compound, symmetry, observed, method, result
CuAu-ordered Ga2SbAs, P-4m2, "GaAs0.5Sb0.5 (alloy, F-43m): band gap = 0.81 eV", HSE, "calculated smallest direct band-gap energy E_g,dir 0.66 eV"
MnRb2S4Si, Fddd, -, HSE, "calculated smallest direct band-gap energy E_g,dir 4.05 eV"
Al2O5Si, C2/m, "Al2O5Si (Pnma): band gap = 9.1 eV (single crystal, XPS valence edge plus core-level electron energy loss onset)", HSE, "calculated smallest direct band-gap energy E_g,dir 7.28 eV"
CeI2Te2, C2/m, -, r2SCAN+rVV10, "calculated smallest direct band-gap energy E_g,dir 0.54 eV"
Rb4MgW2O6F6, R-3m, -, HSE, "calculated smallest direct band-gap energy E_g,dir 5.52 eV; calculated electronic band gap E_g with SOC included 5.42 eV"
C14H11BrO2S, P21, -, r2SCAN+rVV10, "calculated smallest direct band-gap energy E_g,dir 2.21 eV"
BrH12N7P2, P-1, -, r2SCAN+rVV10, "calculated smallest direct band-gap energy E_g,dir 5.00 eV"
NaO2Ti, C2/m, -, r2SCAN+U, "calculated smallest direct band-gap energy E_g,dir 1.54 eV"